Crystal	Symmetry	Case	Theory	Remark	Result	experimental value
rhombohedral perovskite LaGaO₃	-	-	HSE06	-	calculated band-gap energy 5.47 eV	LaGaO3 (orthorhombic perovskite, Pnma): band gap 4.4 eV
HfPt2S5Se	P3m1	-	r2SCAN+D3(BJ)	-	calculated band-gap energy 0.66 eV	-
a-La₀.₆₆Zr₀.₃₄O₁.₆₇	-	-	r2SCAN+rVV10	a learned potential made the glass; this method failed its lab check; its conductivities tend to be low	thermal conductivity at 100 K from Allen-Feldman theory 0.427 W/m-K; thermal conductivity at 150 K from Allen-Feldman theory 0.571 W/m-K; thermal conductivity at 200 K from Allen-Feldman theory 0.667 W/m-K; thermal conductivity at 250 K from Allen-Feldman theory 0.731 W/m-K; thermal conductivity at 400 K from Allen-Feldman theory 0.822 W/m-K; thermal conductivity at 500 K from Allen-Feldman theory 0.849 W/m-K	-
MgF2	Pbcn	at 300 K	r²SCAN	-	50% thermal conductivity accumulation frequency 123 cm-1; 90% thermal conductivity accumulation frequency 315 cm-1	-
C₁₆H₁₈Br₂N₂Zn	P2₁/m	-	r2SCAN+rVV10 shifted to the HSE06 gap	-	refractive index nb at 589 nm 1.64; refractive index n at 27° from [100] (λ = 589 nm) 1.87; refractive index at 20° from [001] at a wavelength of 589 nm 2.31	-
GdCu₂Zn₃	P6/mmm	-	r²SCAN	-	E_f -0.32 eV/atom	-
Zn₂HgSe₃	P1	-	PET-OMat-S+D3(BJ) (machine-learned potential)	-	K0 58 GPa	-
La₈NiRh₂C	P2/m	-	r²SCAN	-	L* 76; CIELAB a* 0.00; colour coordinate b* 5; C*ab 5	-
Ba₂Pd₄Zn₃In	P4̄m2	-	r²SCAN	-	spectral reflectance R(λ) at 450 nm 49 %; spectral reflectance R(λ) at 550 nm 61 %; spectral reflectance R(λ) at 633 nm 64 %; spectral reflectance R(λ) at 650 nm 64 %	-
ZnHfN	Pc	-	PET-MAD, harmonic, on a structure that the potential relaxed and DFT didn't	-	minimum optical mode frequency at Γ from a machine-learning force field (MLFF, imaginary modes negative) -23 cm-1; ML-potential frequency of the top Gamma-point phonon excluding the LO shift 652 cm-1; MLIP-predicted frequency of the softest cell-doubling mode (negative for an unstable mode) -45 cm-1; largest imaginary phonon frequency from a machine-learning potential (given as negative, 0 if none) -45 cm-1; highest phonon wavenumber calculated with a machine-learning force field 659 cm-1	-
C12H12N10O10S2Zn	P-1	-	r2SCAN+rVV10	-	mean Bader charge on zinc atoms 1.38 e; mean Bader charge on carbon atoms 0.61 e; mean Bader charge on oxygen atoms -0.89 e; mean Bader charge on nitrogen atoms -0.93 e; mean Bader charge on hydrogen atoms 0.17 e; mean Bader charge on sulfur atoms 3.71 e	-
RuAuZn2	Fm-3m	on the lattice of RuCuZn2	LDA	-	density of states within about 0.2 eV of the Fermi energy 0.314 states/eV per atom; ⟨vF⟩ 6.327 10⁵ m/s	-
anorpiment (As₂S₃)	-	mobile electrons	r2SCAN with spin–orbit coupling	-	maximum PF/τ at 300 K 12 ×10¹⁰ W/(m K² s); maximum PF/τ at 600 K 19 ×10¹⁰ W/(m K² s); maximum PF/τ at 900 K 22 ×10¹⁰ W/(m K² s)	-
Ba₂Ag₂AsP	P6̄m2	-	r2SCAN+rVV10	-	electron DOS effective mass 1.5 m0; conduction-band effective DOS at 300 K 4.6e+19 per cm³; ΔE to next CB 0.01 eV; valence-band hole effective mass 0.21 m0; valence band DOS mass 0.41 m0; hole effective density of states (Nv) at 300 K 6.6e+18 per cm³	-
Ba₃AlP₃	Pnma	-	HSE06	-	calculated minimum direct band gap 1.13 eV; calculated energy gap including spin-orbit interaction 1.12 eV	-
YRh₃P	I4mm	-	vdW-DF-C09	-	density of states within about 0.2 eV of the Fermi energy 0.547 states/eV per atom	-
ordered ZnSe₀.₅S₀.₅	R3m	sulfur vacancy, in the growth that favours it most	r2SCAN with HSE06 band edges	further charges may be stable	formation energy ΔEf with the Fermi level at the center of the bandgap 2.11 eV	-
FeTaSe₃	Cmc2₁	-	r2SCAN+rVV10	-	Vzz at the Fe nucleus -7.21 ×10²¹ V/m²; asymmetry parameter of the electric field gradient at Fe 0.33; Vzz at the Ta nucleus 9.25 ×10²¹ V/m²; asymmetry parameter of the electric field gradient at Ta 0.62; size of the Ta NMR quadrupolar coupling CQ 709 MHz; frequency of the uppermost Ta NQR line 146 MHz	-
V₅Pd	C2/m	-2.25% biaxial strain in the (001) plane	r²SCAN	doubtful	E(ε) − E(0) 13.91 meV/atom	-
HgMgZnS3	Cm	-	LDA	-	harmonic mean of the directional hole effective masses 0.308 m0	-
Fe₃Al₂Si₃	P1̄	-	r²SCAN	-	phonon cut-off frequency ν_max 601 cm-1; phonon band center 313 cm-1; first-moment Debye temperature 600 K; maximum phonon gap 0 cm-1; zero-point vibrational energy 58.1 meV/atom; specific heat cv at 298 K 0.535 J g⁻¹ K⁻¹	Debye temperature 640 K (polycrystal, 98% dense, from elastic constants, from ultrasonic sound velocities)
Ba₂CeUAs₄	P2/m	-	r2SCAN+rVV10	-	E_f -1.38 eV/atom	-
tetragonal spinel LiZnNbO4	P4322	(001) surface, ending in half a plane of Zn over O	r²SCAN	-	position of filled surface states above the valence band edge 0.36 eV; directionally averaged tensile surface stress 0.8 N/m	-
Zr3CN2	C2/c	-	r²SCAN	-	modulus of rigidity 173 GPa; tensile modulus 423 GPa; Poisson ratio 0.22; density 7.00 g/cm^3; bulk modulus 251 GPa; elastic anisotropy index Aᵁ 0.08	-
CuReO₄	I4₁cd	-	r²SCAN	-	3d orbital population per Cu atom (occupied states) 9.6; DOS-weighted average of E − E_VBM over occupied Cu 3d states -0.63 eV; 5d orbital population per Re atom (occupied states) 4.0; DOS-weighted average of E − E_VBM over occupied Re 5d states -6.80 eV; 2p orbital population per O atom (occupied states) 4.8; DOS-weighted average of E − E_VBM over occupied O 2p states -5.03 eV	-
GeSi₂O₆	C2/c	-	r²SCAN	-	electron DOS effective mass 0.56 m0; conduction-band effective DOS at 300 K 1e+19 per cm³; ΔE to next CB 1.95 eV; valence-band hole effective mass 3.4 m0; valence band DOS mass 3.2 m0; hole effective density of states (Nv) at 300 K 1.4e+20 per cm³	-
YScRh₂	P4/mmm	-	r²SCAN	-	L* 73; CIELAB a* 4; colour coordinate b* 19; C*ab 19	-
Cs3La2TbSe6	C2/m	-	r2SCAN+rVV10	-	5p orbital population per Cs atom (occupied states) 6.0; DOS-weighted average of E − E_VBM over occupied Cs 5p states -7.97 eV; 5d orbital population per La atom (occupied states) 1.7; 4f orbital population per La atom (occupied states) 0.2; DOS-weighted average of E − E_VBM over occupied La 4f states -0.64 eV; 5d orbital population per Tb atom (occupied states) 1.8	-
FeNi3	Imm2	-	r²SCAN	-	magnetic moment per atom 1.26 μ_B/atom	Fe0.25Ni0.75 (Pm-3m): saturation moment per atom 1.22 μB (single crystal, 300 K, atomically ordered, volume magnetization)
BaSr3Au3	Cmcm	-	r²SCAN	-	bare Drude plasma energy 2.29 eV; lowest unscreened intraband plasma energy over electric-field directions 1.96 eV; energy of the lowest plasmon mode 3.34 eV; transparency bandwidth above the plasmon resonance 0.00 eV; −ε1/ε2 at 633 nm 0.90; αs (opaque sample) 39 %	-
CuZrF₆	P3̄1c	-	PBEsol	-	volume 13.5 Å³ per atom	-
a-Lu₀.₈Si₀.₂O₁.₆/GaN insulator-semiconductor interface	-	-	r2SCAN with hybrid band edges	a learned potential made the glass	VBO (barrier for holes from GaN into Lu₀.₈Si₀.₂O₁.₆) 1.029 eV	-